Simulation summary

Crystal & Space group & Theory & Result & lab value \\
\hline
BOF (boron oxyfluoride) & Pmn2₁, orthorhombic & r2SCAN & clamped-ion dielectric permittivity ε(∞) 2.30 & - \\
K2BeSiO4 & I-4 & r2SCAN & clamped-ion dielectric permittivity ε(∞) 2.65; wavenumber of the softest optical phonon 74 1/cm; highest zone-centre vibrational frequency including the LO shift 1039 1/cm; 1/ε_∞ − 1/ε_0 0.254 & - \\
CaMg2GaN3 & Cm & r2SCAN & clamped-ion dielectric permittivity ε(∞) 5.32; lowest zone-centre optical mode frequency 86 1/cm; highest zone-centre vibrational frequency including the LO shift 824 1/cm; average frequency of the IR-active modes 120 1/cm & - \\
WO₃ (tungsten(VI) oxide) & P6₃/m, hexagonal & r2SCAN & clamped-ion dielectric permittivity ε(∞) 3.43; lowest zone-centre optical mode frequency 37 1/cm; highest zone-centre vibrational frequency including the LO shift 1057 1/cm & WO3 (P21/c): electronic permittivity 5 (300 K) \\
KLiZrF6 & F-43m & r2SCAN & clamped-ion dielectric permittivity ε(∞) 2.04; wavenumber of the softest optical phonon 48 1/cm; highest zone-centre vibrational frequency including the LO shift 601 1/cm; 1/ε_∞ − 1/ε_0 0.350 & - \\
Na7Lu3Ti2O12 & P2 & HSE06 & clamped-ion dielectric permittivity ε(∞) 3.38; lowest zone-centre optical mode frequency 81 1/cm; highest zone-centre vibrational frequency including the LO shift 673 1/cm & - \\
NaAlSiTe4 & I222 & r2SCAN & clamped-ion dielectric permittivity ε(∞) 6.57 & - \\
BSeS & Aea2, orthorhombic & r2SCAN & clamped-ion dielectric permittivity ε(∞) 8.04; lowest zone-centre optical mode frequency 71 1/cm; highest zone-centre vibrational frequency including the LO shift 683 1/cm; average frequency of the IR-active modes 235 1/cm & - \\
AcBO₃ & R3m, rhombohedral & r2SCAN & clamped-ion dielectric permittivity ε(∞) 3.48; lowest zone-centre optical mode frequency 150 1/cm; highest zone-centre vibrational frequency including the LO shift 1375 1/cm; average frequency of the IR-active modes 187 1/cm & - \\
β-Li2TiO3 & C2/c & HSE06 & clamped-ion dielectric permittivity ε(∞) 4.06; lowest zone-centre optical mode frequency 74 1/cm; highest zone-centre vibrational frequency including the LO shift 793 1/cm & - \\
Rb₂TiOCl₄ & P4mm, tetragonal & r2SCAN & clamped-ion dielectric permittivity ε(∞) 2.75 & - \\
Ba₂NiZrO₆ & Fm3̄m, cubic & r2SCAN & clamped-ion dielectric permittivity ε(∞) 8.35; wavenumber of the softest optical phonon 135 1/cm; highest zone-centre vibrational frequency including the LO shift 712 1/cm; maximum principal refractive index n_max 2.89; largest principal component of the Born dynamical charge on zirconium 8.09 e & - \\
KSrSb & P4/nmm, tetragonal & r2SCAN & clamped-ion dielectric permittivity ε(∞) 7.19; lowest zone-centre optical mode frequency 55 1/cm; highest zone-centre vibrational frequency including the LO shift 163 1/cm; average frequency of the IR-active modes 84 1/cm & - \\
CaAlTaO5 & C2/c & r2SCAN & clamped-ion dielectric permittivity ε(∞) 3.66; lowest zone-centre optical mode frequency 44 1/cm; highest zone-centre vibrational frequency including the LO shift 945 1/cm; average frequency of the IR-active modes 94 1/cm & - \\
K₂UO₄ (potassium uranate) & I4/mmm, tetragonal & r2SCAN & clamped-ion dielectric permittivity ε(∞) 3.56; wavenumber of the softest optical phonon 100 1/cm; highest zone-centre vibrational frequency including the LO shift 782 1/cm; ν(K) for oscillation in unison with its own images 123 1/cm & - \\
BN & P63/mmc & r2SCAN & clamped-ion dielectric permittivity ε(∞) 3.70; lowest zone-centre optical mode frequency 40 1/cm; highest zone-centre vibrational frequency including the LO shift 1618 1/cm; average frequency of the IR-active modes 1246 1/cm & electronic permittivity 4.95 (hexagonal (hBN), in the basal plane, optical measurements) \\
Hf3Cl10 & P-1 & r2SCAN & clamped-ion dielectric permittivity ε(∞) 4.13 & - \\
wolframite-type zinc tungstate & - & r2SCAN & clamped-ion dielectric permittivity ε(∞) 4.91; lowest zone-centre optical mode frequency 87 1/cm; highest zone-centre vibrational frequency including the LO shift 901 1/cm & - \\
NaBeF₃ (sodium trifluoroberyllate) & Cc, monoclinic & r2SCAN & clamped-ion dielectric permittivity ε(∞) 1.75 & - \\
BeSiF₆ & Imm2, orthorhombic & r2SCAN & clamped-ion dielectric permittivity ε(∞) 1.85; lowest zone-centre optical mode frequency -65 1/cm; highest zone-centre vibrational frequency including the LO shift 968 1/cm & - \\
NbON (niobium oxynitride) & I4₁md, tetragonal & r2SCAN & clamped-ion dielectric permittivity ε(∞) 7.98; lowest zone-centre optical mode frequency 88 1/cm; highest zone-centre vibrational frequency including the LO shift 855 1/cm; lowest polar transverse optical phonon frequency ω_TO 88 1/cm; static birefringence Δn(0) 3.05 & - \\
Ca₂CdAs₂ & Cmc2₁, orthorhombic & r2SCAN & clamped-ion dielectric permittivity ε(∞) 9.19; lowest zone-centre optical mode frequency 71 1/cm; highest zone-centre vibrational frequency including the LO shift 248 1/cm; average frequency of the IR-active modes 138 1/cm & - \\
LaPaO₄ & R3̄m, rhombohedral & r2SCAN & clamped-ion dielectric permittivity ε(∞) 5.02; lowest zone-centre optical mode frequency 108 1/cm; highest zone-centre vibrational frequency including the LO shift 633 1/cm; average frequency of the IR-active modes 260 1/cm & - \\
Cs₂CaF₄ & I4/mmm, tetragonal & r2SCAN & clamped-ion dielectric permittivity ε(∞) 2.24; wavenumber of the softest optical phonon 54 1/cm; maximum vibrational wavenumber 444 1/cm & - \\
thenardite (sodium sulphate) & - & r2SCAN & clamped-ion dielectric permittivity ε(∞) 2.21 & - \\
LiBO₂ (lithium metaborate) & Cmc2₁, orthorhombic & r2SCAN & clamped-ion dielectric permittivity ε(∞) 2.45; wavenumber of the softest optical phonon 71 1/cm; highest zone-centre vibrational frequency including the LO shift 1601 1/cm; 1/ε_∞ − 1/ε_0 0.205 & - \\
O2-type LCO & - & r2SCAN+U & clamped-ion dielectric permittivity ε(∞) 5.29; wavenumber of the softest optical phonon 65 1/cm; highest zone-centre vibrational frequency including the LO shift 715 1/cm; ν(Li) for oscillation in unison with its own images 370 1/cm & - \\
LiLaS₂ & P3m1, trigonal & r2SCAN & clamped-ion dielectric permittivity ε(∞) 4.63 & - \\
Lu₂(BO₃)F₃ & R32, rhombohedral & HSE06 & clamped-ion dielectric permittivity ε(∞) 2.58; lowest zone-centre optical mode frequency 101 1/cm; highest zone-centre vibrational frequency including the LO shift 1336 1/cm & - \\
B1 lead telluride & - & r2SCAN & clamped-ion dielectric permittivity ε(∞) 23.45 & electronic permittivity 32.6 (rock-salt) \\
NaBaP & P6₃/mmc, hexagonal & r2SCAN & clamped-ion dielectric permittivity ε(∞) 7.59 & - \\
LiLu(CN₂)₂ & C2/m, monoclinic & r2SCAN & clamped-ion dielectric permittivity ε(∞) 3.69; lowest zone-centre optical mode frequency 108 1/cm; highest zone-centre vibrational frequency including the LO shift 2259 1/cm & - \\